According to DFT (r2SCAN), ordered In0.5Sc0.5N (P3m1, no. 156) has a mean atomic volume of 14.9 Å^3/atom. At the DFT (r2SCAN) level, H6K2Si (P63mc, no. 186) shows a mean atomic volume of 12.6 Å^3/atom. According to DFT-PBEsol, AsNbSi (P4/nmm, no. 129) has a mean atomic volume of 15.8 Å^3/atom. As measured, AsNbSi (P4/nmm) has a volume of 16.04 Å³/atom (diffraction). According to r2SCAN+rVV10, KCuZrS3 (Cmcm) has a mean atomic volume of 21.1 Å^3/atom. At the MACE-MPA-0 (machine-learned potential) level, Pt2NiPdSi4 (platinum nickel palladium silicide) (Pm, no. 6) (1/1 superlattice) shows a mean atomic volume of 14.3 Å^3/atom. According to DFT (r2SCAN), K2S2Te (Imm2, no. 44) has a mean atomic volume of 29.6 Å^3/atom. According to DFT (r2SCAN), Ba3CdN (barium cadmium nitride) (Cmcm, no. 63) has a mean atomic volume of 35.2 Å^3/atom. According to DFT-PBE, KScS2 (R-3m) has a mean atomic volume of 23.3 Å^3/atom. When KScS2 (R-3m) is measured, the volume is 22.76 Å³/atom (292 K, diffraction).